DFT results

Crystal & Space group & Case & experiment & Method & Remark & Result \\
\hline
Fe3GaAl2 & Pmmm & - & - & r²SCAN & - & energy above the convex hull 42 meV per atom; cohesive energy (E$_{coh}$) 4.17 eV per atom; DOS(E$_{F}$) 0.22 per eV per atom; γ$_{band}$ 3.06 mJ/(mol K²); theoretical density 6.38 g cm⁻³ \\
B1 zinc oxide (ZnO) & - & - & ZnO (Fm-3m): linear thermal expansion coefficient = 15.9 10⁻⁶/K (nanostructure, 298 K, X-ray powder diffraction); ZnO (P63mc): Grüneisen parameter = 0.64 (298 K); ZnO (wurtzite, P63mc): heat capacity = 40.2 J/(mol K) (298 K), standard entropy = 43.9 J/(mol K) & GGA-PBEsol & - & α$_{V}$/3 (300 K) 13.78 10⁻⁶/K; Gruneisen gamma at 300 K 2.117; Cp (300 K) 44.22 J/(mol K); standard entropy at 298.15 K 48.08 J/(mol K) \\
La$_{3}$Fe$_{2}$O$_{3}$P$_{2}$ & I4/mmm & +4.5% shear strain between [100] and [001] & - & PBEsol+DMFT & - & electronic heat capacity coefficient 14.23 mJ/(mol K²) \\
La2Co3 & P-3m1 & - & - & r2SCAN+rVV10 & - & energy above the convex hull 37 meV per atom; cohesive energy (E$_{coh}$) 4.69 eV per atom; DOS(E$_{F}$) 0.68 per eV per atom; γ$_{band}$ 8.00 mJ/(mol K²); theoretical density 6.64 g cm⁻³ \\
Ti$_{2}$TaTe$_{6}$ & C2/m & - & - & r2SCAN+rVV10 & - & energy above the convex hull 11 meV per atom; cohesive energy (E$_{coh}$) 4.37 eV per atom; DOS(E$_{F}$) 0.49 per eV per atom; γ$_{band}$ 10.44 mJ/(mol K²); theoretical density 7.01 g cm⁻³; heat of formation with spin-orbit effects included -0.681 eV per atom \\
zinc-blende silicon carbide (SiC) & - & - & linear thermal expansion coefficient = 4.2 10⁻⁶/K (3C), heat capacity = 26.8 J/(mol K) (β, 298.15 K), standard entropy = 16.61 J/(mol K) (cubic, beta, 298.15 K); SiC (phase not stated): Grüneisen parameter = 0.76 (300 K) & r²SCAN & - & α$_{V}$/3 (300 K) 2.341 10⁻⁶/K; Gruneisen gamma at 300 K 0.747; Cp (300 K) 26.62 J/(mol K); standard entropy at 298.15 K 16.070 J/(mol K) \\
VCo$_{3}$Ni$_{2}$ & C2/m & - & - & PBEsol+DMFT & - & electronic heat capacity coefficient 38.304 mJ/(mol K²) \\
Sc2RuNi & P4/mmm & - & - & PBEsol+DMFT & - & electronic heat capacity coefficient 3.688 mJ/(mol K²) \\
melt-quenched amorphous Ge–Si–Sb–S (28 at.% Ge, 6 at.% Si, 29 at.% Sb and 37 at.% S) & - & - & - & r2SCAN+rVV10 & a learned potential made the glass & phonon entropy S$_{ph}$ (T = 300 K) 4.29 k_B per atom; zero-point energy 34.4 meV per atom \\
Cd9Te7Se2 & P-4m2 & - & - & a learned potential, quasi-harmonic to first order, at constant pressure, without any electrons' part, on a structure that the potential relaxed and DFT didn't & - & C$_{p}$ at 300 K (MLIP) 439 J/(mol K) \\
Ti$_{3}$SeCl$_{7}$ & P3 & - & - & r2SCAN+U+rVV10 & - & Cv (T = 50 K) 66 J/(mol K); Cv (T = 100 K) 154 J/(mol K); Cv (T = 200 K) 230 J/(mol K); Cv (T = 298 K) 252 J/(mol K); Cv (T = 600 K) 268 J/(mol K); Cv (T = 1000 K) 273 J/(mol K) \\
Ti4CoAg3 & P4/mmm & - & - & PBEsol+DMFT & - & electronic heat capacity coefficient 43.968 mJ/(mol K²) \\
Ti3B3N & Cmcm & - & - & r²SCAN & - & energy above the convex hull 20 meV per atom; cohesive energy (E$_{coh}$) 6.64 eV per atom; DOS(E$_{F}$) 0.28 per eV per atom; γ$_{band}$ 4.55 mJ/(mol K²); theoretical density 4.79 g cm⁻³ \\
Co2PdPt4 & I4mm & - & - & PBEsol+DMFT & - & electronic heat capacity coefficient 134.40 mJ/(mol K²) \\
Pt$_{4}$AlSi & P4/mmm & - & - & r²SCAN & - & energy above the convex hull 0.0 meV per atom; cohesive energy (E$_{coh}$) 6.02 eV per atom; DOS(E$_{F}$) 0.14 per eV per atom; γ$_{band}$ 1.92 mJ/(mol K²); theoretical density 14.78 g cm⁻³; heat of formation with spin-orbit effects included -0.821 eV per atom \\
Cu$_{2}$Ni$_{2}$InSb & P-4m2 & 2 + 2 superlattice & - & PBEsol+DMFT & - & electronic heat capacity coefficient 13.824 mJ/(mol K²) \\
Y$_{2}$PdS & Cmcm & - & - & r²SCAN & - & energy above the convex hull 0.0 meV per atom; cohesive energy (E$_{coh}$) 5.42 eV per atom; DOS(E$_{F}$) 0.48 per eV per atom; γ$_{band}$ 4.56 mJ/(mol K²); theoretical density 5.97 g cm⁻³ \\
Mg$_{4}$MnTe$_{5}$ & I-4 & - & - & r2SCAN+rVV10 & - & S$_{vib}$ at 50 K 71 J/(mol K); S$_{vib}$ at 100 K 161 J/(mol K); S$_{vib}$ at 200 K 296 J/(mol K); S$_{vib}$ at 298 K 387 J/(mol K); S$_{vib}$ at 600 K 556 J/(mol K); S$_{vib}$ at 1000 K 683 J/(mol K) \\
Ti$_{5}$S$_{4}$ & I4/m & - & - & PBEsol+DMFT & - & electronic heat capacity coefficient 21.087 mJ/(mol K²) \\
Ca$_{2}$Mn$_{3}$CuGe$_{4}$ & P-4m2 & - & - & r²SCAN & - & energy above the convex hull 6 meV per atom; cohesive energy (E$_{coh}$) 3.81 eV per atom; DOS(E$_{F}$) 0.25 per eV per atom; γ$_{band}$ 6.0 mJ/(mol K²); theoretical density 5.37 g cm⁻³ \\
CsCl-type ScPd & - & - & Sommerfeld coefficient = 3.68 mJ/(mol K²) (CsCl type) & r²SCAN & - & energy above the convex hull 0.0 meV per atom; cohesive energy (E$_{coh}$) 4.97 eV per atom; DOS(E$_{F}$) 0.60 per eV per atom; γ$_{band}$ 2.82 mJ/(mol K²); theoretical density 7.03 g cm⁻³ \\
VPd & Pmma & +1.5% uniaxial strain along [100], other dimensions held & - & PBEsol+DMFT & - & electronic heat capacity coefficient 9.588 mJ/(mol K²) \\
LaSbSiO$_{6}$ & P-6c2 & - & - & r2SCAN, quasi-harmonic to first order, at constant pressure, with the electrons' part, if any & - & C$_{p}$(300 K) from r2SCAN 158.4 J/(mol K) \\
CrZn2Al & P4/mmm & - & - & r²SCAN & - & energy above the convex hull 41 meV per atom; cohesive energy (E$_{coh}$) 2.59 eV per atom; DOS(E$_{F}$) 0.28 per eV per atom; γ$_{band}$ 2.64 mJ/(mol K²); theoretical density 6.15 g cm⁻³ \\
Y$_{4}$GeTe$_{3}$ & Cmmm & - & - & r2SCAN+rVV10 & - & energy above the convex hull 4 meV per atom; cohesive energy (E$_{coh}$) 5.16 eV per atom; DOS(E$_{F}$) 0.37 per eV per atom; γ$_{band}$ 6.96 mJ/(mol K²); theoretical density 5.97 g cm⁻³; heat of formation with spin-orbit effects included -1.533 eV per atom \\
TiNb2Pb & P42/mmc & - & - & PBEsol+DMFT & - & electronic heat capacity coefficient 22.652 mJ/(mol K²) \\
Ba$_{2}$CaMnO$_{6}$ & Fm-3m & - & - & PBEsol+DMFT & - & electronic heat capacity coefficient 40.97 mJ/(mol K²) \\
Sc₃EuS₆ & P2₁/m & - & - & r²SCAN & - & energy above the convex hull 53 meV per atom; cohesive energy (E$_{coh}$) 5.32 eV per atom; DOS(E$_{F}$) 0.41 per eV per atom; γ$_{band}$ 9.7 mJ/(mol K²); theoretical density 3.83 g cm⁻³ \\
spinel MgRh$_{2}$O$_{4}$ & Fd-3m & - & - & r2SCAN, quasi-harmonic to first order, at constant pressure, with the electrons' part, if any & - & C$_{p}$(300 K) from r2SCAN 128.8 J/(mol K) \\
Sr$_{3}$Au$_{4}$Zn$_{2}$Al$_{2}$ & P-3m1 & - & - & r²SCAN & - & energy above the convex hull 76 meV per atom; cohesive energy (E$_{coh}$) 3.23 eV per atom; DOS(E$_{F}$) 0.52 per eV per atom; γ$_{band}$ 13.5 mJ/(mol K²); theoretical density 7.57 g cm⁻³; heat of formation with spin-orbit effects included -0.599 eV per atom \\
Lu$_{2}$Mn$_{3}$Fe & R-3m & - & - & PBEsol+DMFT & - & electronic heat capacity coefficient 47.916 mJ/(mol K²) \\
Y7FeAl24O48 & C2 & element: Fe & - & a learned potential, harmonic, on a structure that the potential relaxed and DFT didn't & - & upper edge divided by lower edge of the lowest-frequency gap in the phonon spectrum computed with a machine-learning force field (1 without a gap) 1.03; zero-point vibrational energy (ZPVE) from a machine-learning interatomic potential 85.9 meV per atom; vibrational entropy at 298 K from a machine-learning potential 1096 J/(mol K); average vibrational frequency of Fe from a machine-learning potential 211 cm⁻¹; MLIP-predicted per-axis RMS thermal displacement of Fe atoms at 298 K 0.075 Å \\